DFT results

* Sr₂Mg₄Au₃In [P4̄m2]: r²SCAN Au 5d PDOS per atom integrated over occupied states 9.8, DOS-weighted average of E − EF over occupied Au 5d states -4.85 eV, In 5s PDOS per atom integrated over occupied states 1.6, DOS-weighted average of E − EF over occupied In 5s states -5.49 eV, In 5p PDOS per atom integrated over occupied states 3.3, DOS-weighted average of E − EF over occupied In 5p states -2.06 eV
* TaRhNiMn [I-4m2]: r²SCAN (remark: not the ground state) lowest optical-branch frequency at the BZ center (negative for an imaginary mode) 140.3 cm^-1
* Sn3GeO8 [P-4m2], at 2.5 GPa: HSE (remark: without LO-TO splitting) highest Γ-point phonon frequency 814 cm^-1
* norsethite BaMg(CO₃)₂ [R3̄m]: r²SCAN incompressibility 81 GPa [experimental value: BaMg(CO3)2 (R-3c): bulk modulus = 66.2 GPa (single crystal, single-crystal X-ray diffraction in a diamond-anvil cell)]
* Y₅In₂Ga [Pbam]: r²SCAN Ga 4s PDOS per atom integrated over occupied states 1.2, DOS-weighted average of E − EF over occupied Ga 4s states -6.21 eV, Ga 4p PDOS per atom integrated over occupied states 2.5, DOS-weighted average of E − EF over occupied Ga 4p states -1.59 eV
* V4SiN3 [Cmcm]: r²SCAN E_form -1.03 eV/atom
* Pb₃SnSe₄ [Cmmm], gold incorporated on the lead sublattice (site 1 of 2), 1 in 12: HSE computed highest occupied to lowest unoccupied eigenvalue gap 0.000 eV
* MoFeP [Pnma]: BEEF-vdW E_form -0.55 eV/atom
* Cu₁₄ZnIn [P4/mmm], neutral copper-site vacancy (site 4 of 5), 32-atom cell: r2SCAN-L near-Fermi-level density of states (DOS, window half-width ≈ 0.4 eV) 0.301 states/eV per atom
* NbSn₂S₆ [P3̄1m], nanosheet, 1 layer: PBEsol+DMFT highest long-lived on-site d-electron moment in the paramagnetic (PM) phase 0.202 μB, largest instantaneous d-electron local moment 1.654 μB, quasiparticle mass renormalisation 1.122
* Ba₄Bi₃CuO₁₂ [I4/mmm]: r2SCAN+U Cu-site μ_spin magnitude (incl. SOC) 0.48 μB, total spin moment M_spin with spin–orbit coupling (SOC) 0.40 μB per formula unit
* chalcopyrite AgGaSe₂: HSE06+D3 E_form -0.53 eV/atom [experimental value: formation enthalpy = -239.4 kJ/mol (298 K, EMF)]
* defect chalcopyrite HgGa2Se4 [I-4]: HSE06 + SOC undoped electrical conductivity over relaxation time along the a axis at 900 K 8.1e-05 ×10¹⁸ per Ω m s, σc/τ (undoped, 900 K) 5.2e-05 ×10¹⁸ per Ω m s
* CaNi₃AlB [P6/mmm]: r²SCAN abs(CQ) for Al 9.09 MHz, highest Al NQR frequency 2.73 MHz, EFG Vzz (B) -0.07 ×10²¹ V/m², electric field gradient asymmetry η at the boron nucleus 0.00, abs(CQ) for B 0.069 MHz, highest B NQR frequency 0.034 MHz
* Ti₄V₃Mo₄ [C2/m]: r²SCAN magnetic moment per atom 0.00 μB per atom
* C6H26N4O10S2 [P-1]: r2SCAN+rVV10 shifted to the HSE06 gap index of refraction at 589 nm for light polarized 42° from the c-axis 1.55, refractive index n at 17° from [010] (λ = 589 nm) 1.55, index of refraction at 589 nm along a principal axis tilted 50° from a 1.57
* CuAuIn₂Se₄ [I4̄2m]: r2SCAN+rVV10 mass density 6.54 g/cm^3
* Ba2ZnCl6 [P21/c]: r2SCAN+rVV10 energy separation ΔE to the next valence band 0.00 eV
* Li5NbO5 [C2/c], holes: HSE06 + SOC peak thermoelectric power factor per relaxation time at 300 K 23 ×10¹⁰ W/(m K² s), peak thermoelectric power factor per relaxation time at 600 K 34 ×10¹⁰ W/(m K² s), peak thermoelectric power factor per relaxation time at 900 K 37 ×10¹⁰ W/(m K² s)
* hcp Zn [P63/mmc]: revPBE shear modulus (isotropic average) 32.9 GPa, E_iso 83.5 GPa, ν_iso 0.268, elastic constant C11 144 GPa, elastic constant C12 41.9 GPa [experimental value: shear modulus = 41.9 GPa (hcp, polycrystal, 293 K), Young's modulus = 105 GPa (rolled), Poisson's ratio = 0.25 (298 K), C11 = 163.5 GPa (single crystal), C12 = 36 GPa (hexagonal, single crystal)]
* CsRbSr₂Bi₂ [P4mm]: r2SCAN+rVV10 average volume per atom 48.1 Å³ per atom
* LiCdBi [P6₃mc]: r2SCAN+D4 shear modulus μ 12 GPa, Young's modulus of elasticity 33 GPa
* Na₃NiPd₃O₈ [C2/m]: r2SCAN+U shifted to the HSE06 gap refractive index n for 589 nm light polarised almost normal to the a–b plane 2.35, b-axis refractive index at 589 nm 2.83, index of refraction at 589 nm along a principal axis tilted 6° from a 3.18
* Be₇Sn₉As₁₆ [I4̄]: r2SCANh average volume per atom 23.0 Å³ per atom